First-principles data

According to r²SCAN+rVV10, RbZnSbCl6 (space group P312) has a shortest Zn–Cl bond length of 2.47 Å, a shortest Sb–Cl bond length of 2.66 Å and a shortest Rb–Cl bond length of 3.23 Å. According to r²SCAN+rVV10, the (111) surface of Hf2Ge3 (space group Pmmn) has a surface energy γ of 1.47 J/m2. At the r²SCAN+rVV10 level, the (101) surface of NaAcS2 (space group I41/amd) shows a surface energy γ of 0.60 J/m2. At the r2SCAN level, Sr3Sn2O7 (space group I4/mmm) shows a dimensionless Fröhlich coupling strength for electrons of 2.26, a polaronic binding energy of a conduction electron of 119 meV, an electron effective mass including polaronic renormalisation of 0.54 m0, a Fröhlich coupling constant α for holes of 4.97, a hole-polaron binding energy E_b of 273 meV and an average LO phonon energy of 51 meV. According to r2SCAN, Ca3GeO (space group Pnma) (remark: without LO-TO splitting) has a highest Γ-point phonon frequency of 428 1/cm. At the r2SCAN level, barium carbodiimide (BaCN2) (space group R-3m) shows a frequency of the highest polar LO mode of 2149 1/cm. According to r2SCAN, AlB2N3 (space group P3m1) (-0.5% uniaxial strain along [11-20]) has an energy relative to the unstrained structure of 0.338 meV atom⁻¹ and a σ (uniaxial, tension positive) of -2.570 GPa. At the r²SCAN+rVV10 level, tetragonal Na2HgO2 (001) covered by tetragonal YPO4 (110) shows a work of separation of 0.617 J/m2, a shortest distance across the interface of 2.17 Å and an interfacial dipole of 2.18 eV. At the LDA level, Be2Si2P3As (space group C2) shows an E_f of -0.35 eV/atom. According to HSE06, NaBaVF6 (space group P312) has a calculated band gap of 3.72 eV. According to r2SCAN, ScCo2Sn (space group Fm-3m) has a volume-normalised absorption cross-section of a small spherical particle in water over 400–700 nm of 13 μm²/μm³ and a volume-normalised absorption cross-section of a small spherical particle in water over 700–1350 nm of 6.3 μm²/μm³. According to r2SCAN, TiPtGa2 (space group Cmcm) has a magnitude of the Ga quadrupole coupling constant of 10.8 MHz and a maximum gallium nuclear quadrupole resonance (NQR) frequency of 5.83 MHz. According to r2SCAN, Ra3EuTa2O9 (space group P-3m1) has a DOS at E_F of 0.17 per eV per atom. At the HSE06+D3 level, cadmium(II) telluride (CdTe) shows a calculated band gap of 1.69 eV. Experimentally, it has a band gap of 1.4 eV (zincblende). At the HSE06 level, the (01-12) surface of Mg2ScCr3S8 (space group R-3m) (half a plane of Mg termination above 2 S, from the bulk band edges) shows a surface electron affinity χ of 3.58 eV. At the MACE-MPA-0 (machine-learned potential) level, ZrTiHfN3 (space group Imm2) (remark: without LO-TO splitting) shows a highest Γ-point phonon frequency of 520 1/cm. At the rev-vdW-DF2 level, Ga2Al2N3P (space group P3m1) (+1.6% biaxial strain in the (0001) plane) shows a density of states N(E) averaged over approximately E_F ± 0.2 eV of 0.046 states/eV per atom, an energy relative to the unstrained structure of 6.149 meV atom⁻¹ and a mean in-plane stress σ_∥ (positive = tensile) of 4.591 GPa. According to r2SCAN, CaY4Ga3 (space group I4/mcm) has a V/N of 26.1 Å3/atom. According to r2SCAN, Mg16ZnAl12 (space group Cm) has a V/N of 19.4 Å3/atom. According to r2SCAN, HoMo2SbO9 (space group C2/c) (remark: 4f levels left out) has a calculated band gap of 3.43 eV. According to r2SCAN, SrCo2Ga9 (space group P6/mmm) has a mean interband ε″ (800–2500 nm) of 24. According to SevenNet-0 (machine-learned potential), antifluorite Rb2O (space group Fm-3m) has a V/N of 26.9 Å3/atom. Measurements on it find a volume of 25.52 Å³/atom (diffraction). At the HSE06+SOC level, the interface of Hg0.1875Zn0.25Cd0.5625S with Ge, (110) orientation, at the in-plane lattice constant of GaAs (remark: this method failed a lab check: barrier for electrons) shows a conduction band offset E_c(Ge) − E_c(Hg0.1875Zn0.25Cd0.5625S) of 0.480 eV. According to r²SCAN+rVV10, C12H13BrO3 (space group P21) has a bromine electric field gradient (V_zz) of 73.0 ×10²¹ V/m², an EFG asymmetry parameter η at the Br site of 0.09, a magnitude of the Br quadrupole coupling constant of 545 MHz and a maximum bromine nuclear quadrupole resonance (NQR) frequency of 273 MHz. According to r²SCAN with HSE06 band edges, Cl substituting for O in K3(SeO4)F (space group I4/mcm) has a PL FWHM (300 K, hole capture, initial charge -1) of 0.68 eV. According to HSE06+BSE, YAlF6 (space group Fm-3m) has a lowest direct exciton binding energy of 2.297 eV, a spectral position of the lowest-energy bright exciton of 8.085 eV and a refractive index at 589 nm including excitonic effects of 1.452. According to r2SCAN, Hf2NbMo3 (space group R-3m) (+1% biaxial strain in the (0001) plane) has a V/N of 18.6 Å3/atom. At the r2SCAN level, La2Zn4AlGe3 (space group P-4m2) shows a lanthanum electric field gradient (V_zz) of 4.94 ×10²¹ V/m², an EFG asymmetry parameter η at the La site of 0.70, a magnitude of the La quadrupole coupling constant of 24.6 MHz, a maximum lanthanum nuclear quadrupole resonance (NQR) frequency of 4.99 MHz, an aluminum electric field gradient (V_zz) of -3.11 ×10²¹ V/m² and an EFG asymmetry parameter η at the Al site of 0.00. According to HSEsol, the (110) surface of FeIrCo4 (space group Pmmm) (8.2 Å film) (remark: not the ground state) has a calculated band gap of 0.00 eV. According to r²SCAN+SOC, holes in zirconium(II) iodide (ZrI2) (space group Pmn21) (remark: The undoped crystal's own electrons and holes change the coefficient by 10 μV/K or more up to 10¹⁸ per cm³ at 300 K, up to 10²⁰ at 600 K and up to 10²⁰ at 900 K, and the second set's often at heavier doping and lower temperature too. Those values, of which some even have their sign reversed, hang on the gap, and on giving electrons and holes the same relaxation time. r2SCAN usually makes a gap too narrow. HSE06 gives these bands a gap of 0.65 eV) has a (PF/τ)_max (300 K) of 6.6 ×10¹⁰ W/(m K² s), a (PF/τ)_max (600 K) of 15 ×10¹⁰ W/(m K² s) and a (PF/τ)_max (900 K) of 24 ×10¹⁰ W/(m K² s). At the HSE06 level, Y2NiF8 (space group C2/m) shows a lattice parameter along the a axis of 9.433 Å, a lattice constant b of 7.051 Å, a lattice constant c of 4.590 Å, a D_calc of 4.462 g cm⁻³, an average nearest-neighbor distance of 2.058 Å and a β angle of the conventional unit cell of 108.7 deg. At the r²SCAN+rVV10 shifted to the HSE06 gap level, Na3HBrCl (space group P21/m) shows a static refractive index n(0) of 1.56, an ε_inf of 2.44, a refractive index at a wavelength of 589 nm of 1.59, a long-wavelength birefringence of 0.013, a 589 nm birefringence of 0.016 and a V-number of 31.